First-principles data

r2SCAN meta-GGA gives Mo6Co7 mu phase an elastic tensor component C11 of 347 GPa, an elastic tensor component C12 of 215 GPa, an elastic tensor component C13 of 150 GPa, an elastic tensor component C33 of 399 GPa, an elastic tensor component C44 of 84.4 GPa and an elastic tensor component C14 of 0.5 GPa.
PBEsol on HSE06 bands + SOC predicts that Mg2ZnO3 [I4/mmm] has a directionally averaged electron mobility at 300 K of 271.6 cm² V⁻¹ s⁻¹, a basal-plane electron mobility at 300 K of 277.2 cm² V⁻¹ s⁻¹, a μ_e,∥c (300 K) of 260.3 cm² V⁻¹ s⁻¹, an electron mobility along the stress direction at 300 K of 260.3 cm² V⁻¹ s⁻¹ and a μ_n (⊥ stress, avg., 300 K) of 277.2 cm² V⁻¹ s⁻¹.
r2SCAN+rVV10 predicts that amorphous In56Sn20Mg19Si5 oxide (remark: a learned potential made the glass) has a ρ of 6.10 g/cc.
r2SCAN+rVV10 gives Fm-3m Ag(100) grown on Pnnm FeP2(101) a shortest distance across the interface of 2.52 Å and a potential step due to the interface dipole of -0.700 eV.
r2SCAN meta-GGA gives TaNbP2 [Imm2] a magnitude of the Nb quadrupole coupling constant of 14.9 MHz and a maximum niobium nuclear quadrupole resonance (NQR) frequency of 2.46 MHz.
MS1 predicts that BiSbO2Se [Cmmm] ((001) plane strained biaxially by -0.75%) has an energy relative to the unstrained structure of 1.331 meV/atom and a mean in-plane stress σ_∥ (positive = tensile) of -1.345 GPa.
HSE06 + SOC gives Bi2Se2S [R3m] a n_i at 300 K of 2.9e+15 cm^-3, a n_i at 600 K of 4.8e+17 cm^-3 and a n_i at 900 K of 4.2e+18 cm^-3.
r2SCAN shifted to the HSE06 gap predicts that Tl2Cu2ZrSe4 [C2/m] has a zero-frequency electronic refractive index of 3.34, a high-frequency dielectric constant of 11.1, an optical constant n at 589 nm of 4.54, a double refraction at long wavelengths of 0.359, a birefringence (λ = 589 nm) of 1.834 and an optical absorption edge at 1 μm⁻¹ (direct transitions only) of 0.79 eV.
optB88-vdW predicts that NiAs-type NbS [P63/mmc] has a mean atomic volume of 15.8 Å3/atom. Measurements on NbS (P63/mmc) find a volume of 15.42 Å³/atom (diffraction).
G0W0@r2SCAN, with the vacuum from r2SCAN gives Al8CON6(110) [Pmn2_1] an ionisation energy of the most stable surface (G₀W₀) of 6.89 eV and a surface one-shot GW electron affinity at the most stable facet of 1.25 eV.
HSE06 hybrid DFT gives Cs2PdPt2Se4 [Fmmm] (remark: doubtful: it includes the strain energy of another functional's geometry) an alloy formation enthalpy from the Fmmm parent compounds Cs2Pt3Se4 and Cs2Pd3Se4 of -3.905 meV/atom.
r2SCAN meta-GGA predicts that La2YInC [P4/mmm] has a plasma energy ħω_p of 1.35 eV, an rms Fermi velocity ⟨v_F²⟩^(1/2) of 2.34 ×10⁵ m/s, a λ × ρ_0 of 72.1 ×10⁻¹⁶ Ω m², a minimum plasma frequency of 1.27 eV, a largest principal plasma frequency of 1.39 eV and a resistivity–mean free path product along the best axis of 70.9 ×10⁻¹⁶ Ω m².
r2SCAN meta-GGA gives Mg3Ni2In4 [C2/m] a spectral position of the reflectivity minimum of 510 nm and a reflectivity at the dip of 65 %.
HSE06 + SOC gives conduction-band electrons in lutetium scandium oxide [Pnma] a Seebeck coefficient α for a doping density of 1e+18/cm³ at 300 K of -665 uV/K, a Seebeck coefficient α for a doping density of 1e+19/cm³ at 300 K of -468 uV/K, a Seebeck coefficient α for a doping density of 1e+20/cm³ at 300 K of -275 uV/K and a Seebeck coefficient α for a doping density of 1e+21/cm³ at 300 K of -121 uV/K.
r2SCAN+rVV10 predicts that P42/mnm GeO2(100) on R-3c Ba3W2O9(11-20) has an ideal work of separation of 0.40 J/m², a shortest distance across the interface of 2.97 Å and a potential step due to the interface dipole of 1.45 eV.
r2SCAN+rVV10 predicts that Cs2LiEuBr6 [Fm-3m] has a quadrupole asymmetry parameter for bromine of 0.22, a magnitude of the Br quadrupole coupling constant of 74.7 MHz and a maximum bromine nuclear quadrupole resonance (NQR) frequency of 37.7 MHz.
r2SCAN meta-GGA gives Ag3SnP7(100) [P2_1/m] (Ag2Sn termination above 3 P) a surface relaxation Δz of the outer Sn atoms (relative to the slab center, outward positive) of -0.33 Å and a surface relaxation Δz of the outer Ag atoms (relative to the slab center, outward positive) of -0.39 Å.
r2SCAN meta-GGA predicts that AlTi4N3 [P63/mmc] has an Im ε_inter at ħω = 0.5 eV of 52, an Im ε_inter at ħω = 0.75 eV of 56, an Im ε_inter at ħω = 1 eV of 61, an Im ε_inter at ħω = 1.25 eV of 34, an Im ε_inter at ħω = 1.5 eV of 33 and an Im ε_inter at ħω = 2 eV of 27.
r2SCAN+rVV10 predicts that NiSe5 [Cmmm] has an E_exf per unit area of 22.3 meV Å⁻², an E_exf per atom of 71 meV/atom, an exfoliation energy from a more stable stacking of 24.0 meV Å⁻², a monolayer DOS at E_F of 0.26 per eV per atom and a Φ_monolayer of 4.85 eV.
HSE06 hybrid DFT predicts that Rb16MnFe15F48 [Fmmm] (remark: the magnetic order is undecided) has a magnetic moment of 0.01 Bohr magnetons per atom.
r2SCAN shifted to the HSE06 gap gives GaGeV8S16 [P-4m2] an ordinary index n_o at 589 nm (E ⊥ c) of 3.48 and a n_c(589 nm) of 3.01.
HSE06 hybrid DFT gives Sr2CuReO6 [C2/m] a computed smallest direct band-gap energy E_g,dir of 1.07 eV, a computed SOC-corrected band gap of 0.96 eV and a computed smallest direct gap including spin–orbit coupling (SOC) of 0.96 eV.
r2SCAN meta-GGA gives Nb6NiIr [Pm-3] a plasma energy ħω_p of 2.75 eV, an rms Fermi velocity ⟨v_F²⟩^(1/2) of 2.56 ×10⁵ m/s and a λ × ρ_0 of 18.8 ×10⁻¹⁶ Ω m².
r2SCAN meta-GGA predicts that La3Ga2Ge2 [C2/m] has an Im ε_inter at ħω = 3 eV of 14 and an Im ε_inter at ħω = 5 eV of 8.9.
r2SCAN meta-GGA gives Al2SiS [I-42d] (at 600 K) a phonon thermal conductivity along the a axis of 11 W/m·K, a κ_L along b of 11 W/m·K and a lattice part of the thermal conductivity along c of 10 W/m·K.
r2SCAN meta-GGA predicts that Mn2TaGa [Fm-3m] has a Fermi-level DOS including spin-orbit effects of 0.61 per eV per atom.
r2SCAN meta-GGA gives Pt2Ag2B [P4/mbm] an optical reflectivity R at 450 nm of 50 %, an optical reflectivity R at 550 nm of 43 %, an optical reflectivity R at 633 nm of 41 % and an optical reflectivity R at 650 nm of 40 %.
r2SCAN+rVV10 shifted to the HSE06 gap gives Fe2VSe3 [P2_1/m] a n_c(589 nm) of 3.15, an index of refraction for b-polarized light (589 nm) of 3.86 and a refractive index at 589 nm normal to the bc plane of 3.37.
SevenNet-0 (machine-learned potential) gives AgNaTa2O6 [Amm2] (remark: without LO-TO splitting) a highest-frequency Γ mode without LO–TO splitting of 833 cm⁻¹.
HSE06 hybrid DFT predicts that Cl on O's site in Lu2Mo3O12 [Pbcn] (site 8d at 0.17 0.36 0.21) has a donor level (+/0) above E_v of 3.90 eV and a donor ionization energy (+/0) of 1.58 eV.
r2SCAN+rVV10 gives (Ta2O5)0.471(ZrO2)0.294(TiO2)0.235 glass (remark: a learned potential made the glass; this method failed its lab check; its conductivities tend to be low) an Allen-Feldman thermal conductivity at 600 K of 0.916 W/m·K.
HSE06+D3 gives Sr2(O2)F2 [C2/m] a magnetic moment of 0.00 Bohr magnetons per atom.